DFT results

Q: What does PBEsol give for HfW2TaC4 (C2/m)?
A: The mean atomic volume is 10.8 Å³/atom.

Q: What does r2SCAN+U give for BaV6O16 (P-1)?
A: The mean atomic volume is 15.0 Å³/atom.

Task: estimate the r2SCAN result for rhombohedral Pd4In3 (R-3).
Answer: mean atomic volume 17.1 Å³/atom

When InTe (Fm-3m) is measured, the volume is 29.22 Å³/atom (diffraction).
Q: What does r2SCAN give for tetragonal InTe?
A: The mean atomic volume is 33.3 Å³/atom.